Calculations on SrScAu2 intermetallic (No. 123) with r2SCAN meta-GGA yield a mean Bader effective charge Q_B of Sr of 1.32 e, a mean Bader effective charge Q_B of Sc of 1.65 e and a mean Bader effective charge Q_B of Au of -1.49 e.
Calculations on amorphous 76SnO2-11.7In2O3-12.3ZnO (mol%) with r2SCAN meta-GGA (remark: a learned potential made the glass) yield a total dielectric constant (electronic + ionic) of 15.2.
With r2SCAN meta-GGA, we obtain for Cu as a dilute alloying solute in rock-salt hafnium nitride (No. 225) (remark: it replaces Hf; with a chemical potential of -1.16 eV for the replaced atom) a solution energy relative to the elemental solute of 2.16 eV.
Calculations on MnPt6Al5 intermetallic (No. 12) with r2SCAN meta-GGA (remark: metallic, and in good metals electrons carry most of the heat) yield a K/μ of 3.34, a longitudinal acoustic velocity of 4.60 km s⁻¹, a speed of sound (transverse waves) of 2.13 km s⁻¹, an average acoustic velocity of 2.39 km s⁻¹, a Debye characteristic temperature of 292 K and a κ_min of 0.83 W m-1 K-1.
With SevenNet-l3i5 (machine-learned potential), we obtain for yttrium manganese boride (YMn2B6) (No. 71) a volume of 9.2 Å³/atom.
With DFT (PBEsol), we obtain for PtNi3O6 (R3) a frequency of the lowest Γ-point optical mode (negative values denote imaginary frequencies) of 178.6 cm⁻¹.
Calculations on the (001) facet of Fe2Pd5 intermetallic (No. 15) (3.5 Å thick film) with DFT (PBEsol) yield an average distance from each atom to its closest neighbor of 2.469 Å, a separation of the film's two opposite outermost atomic planes of 2.879 Å and a minimum interatomic distance of 2.375 Å.
With DFT (PBEsol), we obtain for aluminum phosphate (AlPO4) (No. 63) a frequency of the lowest Γ-point optical mode (negative values denote imaginary frequencies) of 220.3 cm⁻¹, an average lattice thermal conductivity at 300 K of 18.27 W m-1 K-1 and a lattice thermal conductivity (κ_xx + κ_yy + κ_zz)/3 at 300 K with one isotope per element of 18.29 W m-1 K-1.
Calculations on C4H11BBrF4N (P21/m) with r2SCAN+rVV10 yield a volume of 9.0 Å³/atom. In the lab, it shows a volume of 9.54 Å³/atom (115 K, diffraction).
Calculations on thallium dysprosium telluride (TlDyTe2) (No. 166) with r2SCAN+rVV10 yield a u_rms,∥c(Tl, 298 K) of 0.145 Å, a u_rms,⊥c(Tl, 298 K) of 0.153 Å, a u_rms,∥c(Dy, 298 K) of 0.111 Å, a u_rms,⊥c(Dy, 298 K) of 0.094 Å, a u_rms,∥c(Te, 298 K) of 0.105 Å and a u_rms,⊥c(Te, 298 K) of 0.099 Å.
Calculations on cesium iron oxide (Cs4FeO3) (No. 2) with r2SCAN+U+rVV10 yield an elastic tensor component C24 of -2.0 GPa, an elastic tensor component C25 of -1.9 GPa, an elastic tensor component C26 of -2.3 GPa, an elastic tensor component C34 of -1.7 GPa, an elastic tensor component C35 of -0.4 GPa and an elastic tensor component C36 of -1.4 GPa.
Calculations on ScIrIn intermetallic (No. 189) with r2SCAN meta-GGA yield a V_zz(Sc) of -2.06 ×10²¹ V/m², an asymmetry parameter of the electric field gradient at Sc of 0.80, an absolute value of the nuclear quadrupole coupling constant of scandium of 11.0 MHz, a frequency of the uppermost Sc NQR line of 2.19 MHz, a V_zz(In) of 10.0 ×10²¹ V/m² and an asymmetry parameter of the electric field gradient at In of 0.64.
With r2SCAN meta-GGA, we obtain for La2MnCoSi6 (Amm2) a frequency of the lowest Γ-point optical mode (negative values denote imaginary frequencies) of 101.5 cm⁻¹.
With r2SCAN+rVV10, we obtain for RbK5Cl6 (C2/m) a V_zz(Rb) of 0.187 ×10²¹ V/m², an asymmetry parameter of the electric field gradient at Rb of 0.45, an absolute value of the nuclear quadrupole coupling constant of rubidium of 0.603 MHz and a frequency of the uppermost Rb NQR line of 0.311 MHz.
With band alignment in G0W0 (on r2SCAN's bands), we obtain for the (100) β-lead(II) oxide surface (No. 57) a surface ionization energy (G0W0) of 5.81 eV, a surface electron affinity χ at the G_0W_0 level of 2.76 eV, a G0W0 hole injection barrier from silicon at the most stable surface of -0.13 eV, a G₀W₀ limiting barrier height for carriers from silicon of -0.13 eV and a G0W0 electron injection barrier from Si at the most stable facet of 1.85 eV.
Calculations on CaZn2(BO3)2 (No. 147) with r2SCAN+rVV10 shifted to the HSE06 gap yield a direct absorption edge (α = 1 μm⁻¹) of 5.60 eV, a calculated offset of the absorption onset above the band gap of 0.42 eV, a direct absorption edge (α = 10 μm⁻¹) of 6.58 eV, a direct optical absorption coefficient α at λ = 589 nm of 0.00 per μm and a photovoltaic efficiency limit of a 0.5 μm film from direct optical transitions of 0.0 %.
Calculations on potassium praseodymium erbium sulfide (K2PrErS4) (No. 10) with r2SCAN+rVV10 shifted to the HSE06 gap yield a RI (λ = 589 nm, ⊥ ab plane) of 2.18, a refractive index n_b at 589 nm of 2.32 and a n_a(589 nm) of 2.33.
Calculations on thallium copper rhodium bromide (Tl2CuRhBr6) (No. 225) with r2SCAN+rVV10 yield a VBM-referenced center of mass of the occupied Rh 4d partial DOS of -1.82 eV, a Br 4p PDOS per atom integrated over occupied states of 5.3 and a VBM-referenced center of mass of the occupied Br 4p partial DOS of -2.39 eV.
With r2SCAN+rVV10, we obtain for CaAgSeI (No. 166) an area-normalized exfoliation energy of 12.3 meV/Å^2, an energy cost per atom of exfoliating a layer of 25 meV per atom, an exfoliation energy for a more favorable stacking order of 12.5 meV/Å^2 and a depth of the monolayer valence band maximum below the vacuum level of 6.37 eV.
With r2SCAN meta-GGA, we obtain for NaGd3Ti2Sb2O14 (No. 12) a V_zz(Na) of -1.64 ×10²¹ V/m², an asymmetry parameter of the electric field gradient at Na of 0.16, an absolute value of the nuclear quadrupole coupling constant of sodium of 4.13 MHz, a frequency of the uppermost Na NQR line of 2.07 MHz, a V_zz(Sb) of -7.22 ×10²¹ V/m² and an asymmetry parameter of the electric field gradient at Sb of 0.81.
Calculations on PdPtAgSn intermetallic (No. 216) with r2SCAN meta-GGA yield a CIELAB lightness L* of 76, a CIELAB a* of -1, a yellowness (b*) of 21 and a metric chroma C*_ab of 22.
Calculations on TiAu2Cu intermetallic (No. 123) with DFT (PBEsol) yield a formation energy from the elements of -0.27 eV atom⁻¹.
Calculations on PtCu2 intermetallic (No. 189) with DFT-LDA yield a DOS within ~0.2 eV of E_F of 0.454 states/eV per atom.
Calculations on the (112) surface of YTiRuSi2 (I-4m2) (ending in Si over YTiRu) with r2SCAN meta-GGA yield a scalar surface stress ½ Tr f (positive if tensile) of 1.8 N/m.
With r2SCAN+U, we obtain for yttrium magnesium manganese oxide (Y2MgMnO6) (No. 14) (evaluated at temperature T = 300 K) a force from third-order IFCs as % of that from second-order IFCs at classical thermal displacements of 13, a 4ph percentage of the scattering rate of heat-carrying modes of 5 and a percentage of lattice thermal conductivity from wave-like tunnelling of 6.
Calculations on bismuth magnesium tantalum oxide (BiMgTaO5) (No. 61) with r2SCAN meta-GGA yield an E_hull of 41 meV per atom, a cohesive energy (E_coh) of 5.80 eV atom⁻¹, a theoretical density of 8.01 g/cm³ and a formation energy E_f calculated with spin–orbit coupling (SOC) of -2.469 eV atom⁻¹.
With r2SCAN+SOC, we obtain for rock-salt InN (Fm-3m) an E_g (r2SCAN+SOC) of 0.41 eV. When InN (P63mc) is measured, the band gap is 0.7 eV (approximate).
With r2SCAN+rVV10, we obtain for lithium cadmium iodide (Li6CdI8) (No. 225) a Cd–I nearest-neighbor distance of 2.99 Å and a Li–I nearest-neighbor distance of 2.99 Å.
Calculations on Ba2Sr(BO3)2 (No. 166) with r2SCAN meta-GGA yield a m*_DOS (electrons) of 0.58 mₑ, a N_C (300 K) of 1.1e+19 cm^-3, a gap to the next-higher conduction band of 0.99 eV, an effective mass (holes) of 1.9 mₑ, a m*_DOS,h of 2.6 mₑ and a VB effective density of states at 300 K of 1.1e+20 cm^-3.
Calculations on a neutral Y vacancy in yttrium zinc sulfide (Y2ZnS4) (No. 62) (4c site (0.23, 0.25, 0.49), under Y-rich conditions) with r2SCAN meta-GGA yield an unrelaxed defect formation energy of 10.93 eV and a change in total magnetization of 1 μB.
Calculations on YMg4Au5 intermetallic (No. 123) with r2SCAN meta-GGA yield an elastic tensor component C11 of 111 GPa, an elastic tensor component C12 of 77.9 GPa, an elastic tensor component C13 of 77.4 GPa, an elastic tensor component C33 of 126 GPa, an elastic tensor component C44 of 49.4 GPa and an elastic tensor component C66 of 52.4 GPa.
With r2SCAN with HSE06 band edges, we obtain for Ti4P3 on top of β-Ga2O3(001) (remark: this method failed its lab check) a φ_Bn of -0.05 eV and a φ_Bp of 4.24 eV.